Calculated properties

Crystal & Symmetry & Case & Functional & Remark & Result & observed \\
\hline
LaAgOS (lanthanum silver oxysulfide) & P4/nmm, #129 & - & HSE06 & - & formation energy from the elements -2.14 eV atom⁻¹ & - \\
Fe1 Ni1 O5 P1(001) surface & Pnma, #62 & outermost layer 2 O, subsurface Fe & r2SCAN+U & - & outward displacement of the outermost O atoms relative to the slab centre 0.05 angstrom & - \\
Mg3PtAl3Si2 & P-62m & - & r2SCAN & - & mean interband ε″ (800–2500 nm) 16 & - \\
Ti3Nb3Au2 & R32 & - & r2SCAN & - & d_NN(Ti–Nb) 2.57 angstrom; d_NN(Ti–Au) 2.83 angstrom & - \\
CsKPdGe2 & P-6m2 & +2% biaxial strain in the (10-10) plane, other dimensions held & PBEsol & - & lowest optical phonon frequency at Γ (imaginary shown as negative) 21.22 cm-1 & - \\
Ga1 Ni1 Pd1 Si1 Sr1 & P4/nmm, #129 & SL with (m, n) = (1, 1) & AM05 & doubtful: it includes the strain energy of another functional's geometry & formation energy from the elements -0.66 eV atom⁻¹ & - \\
Cu6CrO8 & Fm-3m & neutral Cu vacancy, 30-atom cell & PBEsol+DMFT & - & highest long-lived on-site d-electron moment in the paramagnetic (PM) phase 2.087 μ_B; largest equal-time local magnetic moment of any d shell 2.381 μ_B & - \\
Bi1 Li6 O8 Ta1 & Fmm2, #42 & uniaxially strained by -3% along [010], zero transverse strain & M06-HF & - & computed VBM–CBM gap 10.19 eV & - \\
Ag4 Au1 Ga3 Sr2 & P-4m2, #115 & - & r2SCAN & - & ⟨V_Bader⟩(Sr) 19.8 Å³; ⟨V_Bader⟩(Ag) 23.7 Å³; ⟨V_Bader⟩(Au) 26.2 Å³; ⟨V_Bader⟩(Ga) 20.5 Å³ & - \\
Cu1 N6 O12 Pb1 Tl2 & Fmmm, #69 & - & r2SCAN & - & saturation magnetisation μ_0M_s 0.038 T & - \\
Ti4InGaC2 & R-3m & - & r2SCAN & - & formation energy from the elements -0.83 eV atom⁻¹ & - \\
NaInSe2(10-14)/ZnSe(110) interface & - & - & r2SCAN+rVV10 & - & work of separation 0.482 J/m2; d_min (film–substrate) 2.57 angstrom; interfacial dipole shift -1.06 eV & - \\
CsBr3 (caesium tribromide) & Pnma, #62 & - & r2SCAN+rVV10 & - & E(VB) − E(VB−1) 0.00 eV & - \\
wurtzite-stannite Cu2CdSiS4 & - & - & r2SCAN & - & peak center of the strongest Raman line 385 cm-1; percentage of the total Raman spectral area in the strongest line 28; Raman efficiency (strongest line) 1400 ×10⁻⁹ per cm per sr; total Raman scattering efficiency 5000 ×10⁻⁹ per cm per sr; average electronic dielectric constant 6.73 & - \\
CrSBr (chromium sulfur bromide) & Pmmn, #59 & - & r2SCAN+rVV10 & - & maximum phonon frequency 369 cm-1; first moment of the normalized phonon density of states 212 cm-1; Debye temperature from the mean phonon frequency 407 K; max. phononic bandgap width 28 cm-1; ZPE 39.5 meV/atom; c_v at 298 K 0.412 J/(g K) & Debye temperature = 245 K (single crystal, calorimetric, T^3 term of specific heat) \\
Mg6PdCu2 & Immm & - & r2SCAN & - & plasma energy 5.16 eV; root mean square (RMS) electron velocity on the Fermi surface 6.86 ×10⁵ m/s; ρ_0λ product 13.8 ×10⁻¹⁶ Ω m²; min. plasma freq. 4.86 eV; maximum plasma frequency 5.32 eV; ρλ product along the best axis 13.2 ×10⁻¹⁶ Ω m² & - \\
Al1 Mn2 W1 & P4/mmm, #123 & - & rSCAN & doubtful & volume 14.3 Å³ per atom & - \\
Al2GeTe & I-42d & - & r2SCAN+rVV10 & - & lattice contribution to the thermal conductivity at 300 K, maximized over direction (Boltzmann equation, r2SCAN functional) 24.13 W m-1 K-1 & - \\
TmAsSe & Pnma & - & r2SCAN & - & V_zz at the As nucleus -31.9 ×10²¹ V/m²; EFG asymmetry parameter η at the As site 0.18; As NQCC (absolute value) 240 MHz; highest As NQR frequency 120 MHz; V_zz at the Se nucleus -3.95 ×10²¹ V/m²; EFG asymmetry parameter η at the Se site 0.26 & - \\
CsMgAsO4·6H2O & F-43m & holes & r2SCAN with spin–orbit coupling & The holes are so heavy that they may hop rather than move in bands, which the calculation assumes & (S²σ/τ)_max at T = 300 K 14 ×10¹⁰ W/(m K² s); (S²σ/τ)_max at T = 600 K 15 ×10¹⁰ W/(m K² s); (S²σ/τ)_max at T = 900 K 13 ×10¹⁰ W/(m K² s) & - \\
Li5 P3 Th1 & Cmcm, #63 & - & r2SCAN & - & d_NN(Li–P) 2.46 angstrom; first-neighbor distance r(Li–Li) 2.56 angstrom; d_NN(Th–P) 2.94 angstrom & - \\
Cu3 F8 & P2_1/c, #14 & - & r2SCAN & - & hole effective mass at 18° from the normal to the bc plane 22 m₀; hole effective mass along the b axis 33 m₀; m* of holes at 18° from the c-axis 36 m₀ & - \\
Al4 Cr2 Sc1 & I4/mmm, #139 & - & r2SCAN & - & ε_2^inter(3 eV) 18; ε_2^inter(5 eV) 11 & - \\
Ba3 Pd4 Zn2 & C2/m, #12 & - & r2SCAN & - & maximum ρλ over the transport axes 51.2 ×10⁻¹⁶ Ω m² & - \\